* In2Ga3Al2P7 [R3m], on the lattice of In2Ga3Al2As7: HISS calculated electronic band gap 1.67 eV
* YCoRh [Imma]: r2SCAN + spin-orbit coupling magnetic polarization J (spin only) 0.41 T
* C10H14MgN4O8 [P-1, no. 2], pressure: 3 GPa: r2SCAN+rVV10 average volume per atom 8.0 Å^3/atom; vs observed: C10H14MgN4O8 (P-1) at ambient pressure: volume 9.69 Å³/atom (293 K, diffraction)
* MgGaVO4 [Imma, no. 74], (101) facet, outermost layer half a plane of O, subsurface Ga, from the bulk band edges: r2SCAN+U VBM depth below vacuum 5.97 eV
* Ca2Rh4PdSb3 [P-4m2]: r²SCAN G-modulus 27.1 GPa, Young modulus 75.4 GPa, Poisson ratio 0.39, theoretical density 7.90 g cm⁻³, K 111 GPa, universal elastic anisotropy (AU) 0.61
* MgHf2Ti [P4/mmm, no. 123]: PBEsol elastic modulus C13 60.89 GPa, elastic modulus C33 98.89 GPa, elastic modulus C44 57.73 GPa, νH 0.280, speed of sound (longitudinal, polycrystalline) 3.981 km/s, polycrystalline transverse sound velocity 2.200 km/s
* LaAuGa2 [Cmcm, no. 63]: r²SCAN density of states at the Fermi energy 0.26 per eV per atom
* Fe7Al12 [P-1]: r²SCAN magnetization M 0.00 Bohr magnetons per atom
* Y2Ti2Ge2N [I4/mmm]: r²SCAN interband part of Im ε(ω) at a photon energy of 0.5 eV 28, interband part of Im ε(ω) at a photon energy of 0.75 eV 16, interband part of Im ε(ω) at a photon energy of 1 eV 21, interband part of Im ε(ω) at a photon energy of 1.25 eV 21, interband part of Im ε(ω) at a photon energy of 1.5 eV 18, interband part of Im ε(ω) at a photon energy of 2 eV 17
* Hg3CdSeTe3 [Pmm2, no. 25], cell parameters taken from Hg3ZnSeTe3: HSE06 calculated electronic band gap 0.30 eV
* VFe2B4 [Immm, no. 71]: r²SCAN average volume per atom 8.0 Å^3/atom
* Ba2Pt4SnBi3 [P-4m2, no. 115]: r2SCAN+rVV10 unscreened plasma energy of the conduction electrons 3.96 eV, smallest principal Drude plasma energy ħω_p 2.27 eV, lowest plasmon frequency 11.33 eV, Q_LSP (−ε′/ε″) at 633 nm 0.29, αs (opaque sample) 44 %, fraction of daylight transmitted by a 10-nm-thick film 36 %
* SrSn2 [P-3m1]: PBEsol ρ0λ within the basal plane 71.66 10⁻¹⁶ Ω m², νH 0.286, speed of sound (longitudinal, polycrystalline) 3.343 km/s, polycrystalline transverse sound velocity 1.830 km/s, Debye temperature from elastic constants 191.5 K
* film of La2SiO5 (10-1) on cubic ZrO2 (110): r2SCAN+rVV10 with HSE06 band edges VBM of La2SiO5 relative to ZrO2 -0.0657 eV, CBM of La2SiO5 relative to ZrO2 1.18 eV
* Sr6SeS5 [C2/m], Se vacancy: r2SCAN+rVV10 with HSE06 band edges (remark: further charges may be stable) ZPL energy for electron capture by the +2 charge state 1.83 eV, reorganisation energy λ for electron capture by a centre of charge +2 0.51 eV, mean phonon energy of the q → q − 1 electron-capture transition with q = +2 23 meV, lower bound to the Huang-Rhys S factor for electron capture at a centre in charge state +2 22.5, classical ΔEb for nonradiative electron capture at charge +2 0.86 eV, vertical emission energy for radiative electron capture by the +2 state 1.33 eV
* ThIr [Cmcm]: r²SCAN G-modulus 22 GPa, Young modulus 64 GPa
* orthorhombic GdNiO3: r2SCAN+U energy above the convex hull 0.0 meV/atom, theoretical density 8.08 g cm⁻³
* C34H30N4S2 [P-1], at 2 GPa: HSE06+D3(BJ) (remark: doubtful: the step to a band edge, which was taken from another method's bands, may not hold here) calculated electronic band gap 0.38 eV
* Rb2MnPdBr6 [Fm-3m]: r2SCAN+U+rVV10 shifted to the HSE06 gap long-wavelength refractive index 2.28, electronic contribution to the dielectric constant 5.22, RI at 589 nm 3.79, energy at which direct absorption first reaches 1 per micrometre 1.90 eV, calculated absorption edge offset above Eg 0.88 eV, energy at which direct absorption first reaches 10 per micrometre 2.07 eV
* Cs2CaMn2Te4 [C2/m, no. 12], (010) in-plane biaxial strain of +0.8%: HSE06 calculated electronic band gap 2.82 eV
* Ca2Mn3O8 [C2/m, no. 12]: r2SCAN+U mean phonon frequency ⟨ω⟩ for Ca atoms 237 cm^-1, mean phonon frequency ⟨ω⟩ for Mn atoms 341 cm^-1, mean phonon frequency ⟨ω⟩ for O atoms 466 cm^-1
* InGaZnO4 [P2/m, no. 10], In vacancy next to the H interstitial, alloy with ordered site occupancy: HSE06 (remark: v_In–H_i(+2) can rearrange into a lower defect; the host may rearrange around v_In–H_i(+2)) net spin magnetic moment ms at defect charge +2 2 μB
* SrPtGa [P-6m2, no. 187], neutral Ga vacancy, cell size N_atoms = 24: HSE06 D(E) averaged from about 0.4 eV below to about 0.4 eV above EF 0.454 states/eV per atom
* CeSnO4 [P4/mmm, no. 123], -4.5% (001) biaxial strain, out-of-plane dimension fixed: rev-vdW-DF2 minimum optical phonon frequency ω_min at the Γ point (imaginary modes negative) -265.5 cm^-1
* FeNbN [P4/nmm, no. 129]: r²SCAN calculated electronic band gap 0.00 eV
* Tutton salt Tl2Mg(SO4)2·6H2O: r²SCAN occupation n_6s per Tl atom 2.0, barycentre of the filled part of the Tl 6s band referenced to the valence band edge Ev -2.22 eV, occupation n_6p per Tl atom 0.4, barycentre of the filled part of the Tl 6p band referenced to the valence band edge Ev -2.89 eV, occupation n_1s per H atom 0.4, barycentre of the filled part of the H 1s band referenced to the valence band edge Ev -6.99 eV
* Ba2ThIrO6 [Fm-3m, no. 225]: r²SCAN saturation magnetisation μ_0M_s 0.075 T, Fermi-level spin polarization -100 %
* Fr4ReN3 [C2/c, no. 15], N vacancy, 4e site (0, 0.85, 0.25), in equilibrium with the decomposition products of the host: r2SCAN+rVV10 with HSE06 band edges (remark: The perfect crystal gains by a distortion that a defect or a carrier set off in another calculation, so it is probably unstable at 0 K, and these numbers are for the undistorted form) formation energy with the Fermi level at midgap 1.69 eV
* Y4GaN2S [P-6m2, no. 187]: r²SCAN bulk modulus 109 GPa
* calcium oxyapatite (Ca10O(PO4)6): r2SCAN shifted to the HSE06 gap long-wavelength refractive index 1.67, electronic contribution to the dielectric constant 2.78, RI at 589 nm 1.68, birefringence in the long-wavelength limit 0.004, Δn at 589 nm 0.007, Abbe coefficient 59; vs observed: Ca10O(PO4)6 (voelckerite (apatite group)): refractive index 1.633 (at 589 nm)
* wurtzite InSb [P63mc], Sb vacancy, in the growth that favours it most: r2SCAN+rVV10 with HSE06 band edges ΔEf(q = +3) with the Fermi energy at the VBM 2.71 eV, ΔEf(q = +2) with the Fermi energy at the VBM 2.68 eV, ΔEf(q = +1) with the Fermi energy at the VBM 1.97 eV, ΔEf(q = -1) with the Fermi energy at the VBM 2.37 eV, ΔEf(q = -2) with the Fermi energy at the VBM 3.11 eV, ΔEf(q = -3) with the Fermi energy at the VBM 3.50 eV
* RbTl2AgBr4 [Cmcm, no. 63]: r2SCAN+rVV10 barycentre of the filled part of the Ag 4d band referenced to the valence band edge Ev -2.67 eV, occupation n_4p per Br atom 5.5, barycentre of the filled part of the Br 4p band referenced to the valence band edge Ev -2.14 eV